Simulation summary

## NiRu4Ir (space group Amm2)
r2SCAN results
mean Bader charge on nickel atoms: 0.04 e
mean Bader charge on ruthenium atoms: 0.08 e
mean Bader charge on iridium atoms: -0.35 e

## Sr4PtZr3O12 (space group P-1)
r2SCAN results
Pt 5d PDOS per atom integrated over occupied states: 7.6
normalized first moment of the occupied Pt 5d projected density of states about the VBM: -3.69 eV
Zr 4d PDOS per atom integrated over occupied states: 1.8
normalized first moment of the occupied Zr 4d projected density of states about the VBM: -3.57 eV
O 2p PDOS per atom integrated over occupied states: 5.1
normalized first moment of the occupied O 2p projected density of states about the VBM: -2.63 eV

## NiSi on AlGaAs2(110)
r2SCAN results
areal energy density of the interface: 1.30 J m⁻²

## monoclinic K2CeThTe4 (space group #10)
r2SCAN+rVV10 results
Th–Te nearest-neighbor distance: 3.16 Å
Ce–Te nearest-neighbor distance: 3.22 Å
K–Te nearest-neighbor distance: 3.45 Å

## CaYAlO4 (space group I4mm), (100) surface
r2SCAN+rVV10 results
surface EA (semi-local DFT): 1.03 eV
surface ionisation potential from a semi-local functional: 5.07 eV

## orthorhombic Fe4Co2PtNi3 (space group #38), under an applied pressure of 12 GPa
vdW-DF2 results
D(E) averaged from about 0.2 eV below to about 0.2 eV above EF: 0.899 states/eV per atom
spin polarization around the Fermi energy: -19.31 %
largest local spin magnetic moment μ_spin: 2.553 Bohr magnetons

## triclinic SrSbF7 (space group #2), 121Sb Mössbauer spectroscopy
r2SCAN results
δ(Sb) relative to InSb: 10.15 mm/s
signed quadrupole coupling constant (QCC) of Sb: 2.52 mm/s
electric field gradient Vzz at Sb: -5.76 ×10²¹ V/m²
antimony electric field gradient (EFG) asymmetry parameter: 0.16

## K2VO2F3 (space group Pnma), (100) surface, ending in 2 O over K, F, V and KF
r2SCAN results
outward relaxation of surface O atoms relative to the slab center: -0.03 Å

## monoclinic DyErY2N4 (space group #10)
r2SCAN results
remark: 4f levels left out
E_hull: 3 meV atom⁻¹
ρ_calc: 8.08 g cm⁻³

## monoclinic CaAl2O4 (space group #14), Al_Ca center, at (0.0, 0.21, 0.13) on a 4e lattice site
r2SCAN with HSE06 band edges results
ε(+1/0) − Ev: 5.39 eV
Ec − ε(+1/0): 0.87 eV
ε(0/−1) − Ev: 5.52 eV
Ec − ε(0/−1): 0.74 eV

## HoGa3 (space group P63/mmc)
r2SCAN results
remark: 4f levels left out
calculated band-gap energy: 0.00 eV

## chalcopyrite MgSnAs2, (101) slab, As-terminated, with Mg, As and Sn beneath and, on the other side, Mg-terminated, with As and Sn beneath
r2SCAN+rVV10 results
γ_avg: 0.97 J m⁻²
average of the principal surface stresses (mean of both faces, tension positive): 1.7 N/m

## hexagonal Nb2VCo3 (space group #194)
r2SCAN results
electric field gradient Vzz at Nb: 1.54 ×10²¹ V/m²
niobium electric field gradient (EFG) asymmetry parameter: 0.49
unsigned quadrupole coupling constant (QCC) of Nb: 11.9 MHz
highest pure quadrupole resonance frequency of niobium: 1.95 MHz
electric field gradient Vzz at V: -2.56 ×10²¹ V/m²
vanadium electric field gradient (EFG) asymmetry parameter: 0.38

## orthorhombic MgNiTiO(PO4)2 (space group #62)
HSE06 results
calculated band-gap energy: 4.54 eV

## monoclinic Li2CeAcSe4 (space group #10)
r2SCAN+rVV10 results
Se 4p PDOS per atom integrated over occupied states: 4.7
normalized first moment of the occupied Se 4p projected density of states about the VBM: -2.72 eV

## monoclinic Y6Bi5Sb (space group #12)
r2SCAN+rVV10 results
volume-specific absorption cross-section σ_abs/V of a small sphere in H₂O (400–700 nm): 12 μm²/μm³
volume-specific absorption cross-section σ_abs/V of a small sphere in H₂O (700–1350 nm): 4.1 μm²/μm³

## monoclinic Rb2LiTiBr6 (space group #12)
r2SCAN+U+rVV10 shifted to the HSE06 gap results
calculated offset of the absorption onset above the band gap: 0.27 eV
photon energy at which the direct absorption coefficient reaches 10 μm⁻¹: 3.89 eV
direct-transition absorption coefficient α(589 nm): 0.00 per μm
photovoltaic efficiency limit of a 0.5 μm film from direct optical transitions: 4.5 %

## trigonal BaRu2O6 (space group #162)
r2SCAN results
volume per atom: 14.9 A^3/atom

## cubic CuFe5O8 (space group #216), absolute temperature 600 K
r2SCAN+U results
median heat-carrier MFP: 36 nm
median group velocity of heat-carrying phonons: 3.3 km s⁻¹
median phonon lifetime (heat-carrying modes): 9.9 ps

## Rb2GeS3 (space group C2/m), temperature: 300
derived from AMSET without the carriers' screening of phonons (r2SCAN's bands fitted to HSE06's, with spin-orbit coupling), and from the phonons' Boltzmann equation (r2SCAN) results
ZT_max (p-type, T = 600 K, κph scaled from 300 K): 0.069

## cubic Ca6ZrSe8 (space group #225), absolute temperature 300 K
r2SCAN+rVV10 results
third-order force as a percentage of the second-order force for classical thermal displacements: 18
four-phonon percentage of the total scattering rate of heat-carrying phonons: 7
off-diagonal contribution to lattice thermal conductivity in percent: 7

## monoclinic Co2Cu3Ni3 (space group #6)
HSE06 results
remark: doubtful: the cell isn't fully relaxed
calculated band-gap energy: 0.00 eV

## orthorhombic Ca6Co(CN2)2N3 (space group #18), absolute temperature 600 K
r2SCAN results
median group velocity of heat-carrying phonons: 3.1 km s⁻¹

## BaCrIO6 (space group P312)
r2SCAN shifted to the HSE06 gap results
refractive index n (λ → ∞): 1.86
optical dielectric constant: 3.47
index of refraction at 589 nm: 1.90
birefringence Δn at long wavelengths: 0.096
birefringence (λ = 589 nm): 0.116
Abbe number: 32

## tetragonal KMnSb (space group #129), absolute temperature 300 K
r2SCAN+rVV10 results
κL along a in a single 100 nm grain: 3.1 W/m·K
intragrain lattice thermal conductivity along b for a grain size of 100 nm: 3.1 W/m·K
lattice contribution to the thermal conductivity along c within one grain of size 100 nm: 0.94 W/m·K

## Cs2ThI2Br4 (space group I4/mmm)
BEEF-vdW results
remark: doubtful: the cell and its end members may not have kept one structure
mixing enthalpy with respect to Fm-3m Cs2ThI6 and Fm-3m Cs2ThBr6: 2.506 meV atom⁻¹

## Sc4GeC2Bi (space group P-6m2)
r2SCAN results
density of states at the Fermi level with spin-orbit coupling: 0.34 per eV per atom

## cubic CaSc2O4 (space group #227)
r2SCAN results
volume per atom: 13.3 A^3/atom
measured: CaSc2O4 (Pnma): volume 11.80 Å³/atom (diffraction)

## cubic Cs2SrNpO6 (space group #225)
r2SCAN results
volume per atom: 18.5 A^3/atom

## rhombohedral Cd5SeS4 (space group #160)
r2SCAN+rVV10 results
bulk modulus B: 61 GPa

## P4/nmm ThOS(001) on P63mc CdBr2(0001) [4H polytype]
r2SCAN+rVV10 with HSE06 band edges results
Ev(ThOS) - Ev(CdBr2): 1.27 eV
Ec(ThOS) - Ec(CdBr2): -0.766 eV

## melt-quenched amorphous Si0.71Sr0.19La0.1O0.5N0.84
r2SCAN+rVV10 results
remark: a learned potential made the glass; this method failed its lab check; its conductivities tend to be low
thermal conductivity at 100 K from Allen-Feldman theory: 0.354 W/m·K
thermal conductivity at 150 K from Allen-Feldman theory: 0.522 W/m·K
thermal conductivity at 200 K from Allen-Feldman theory: 0.647 W/m·K
thermal conductivity at 250 K from Allen-Feldman theory: 0.739 W/m·K
thermal conductivity at 400 K from Allen-Feldman theory: 0.901 W/m·K
thermal conductivity at 500 K from Allen-Feldman theory: 0.958 W/m·K